DFT results

When orthorhombic perovskite LaGaO3 is calculated with HSE06+D3, the V/N is 11 Å3/atom. Measurements on LaGaO3 (Pnma) find a volume of 11.78 Å³/atom (diffraction).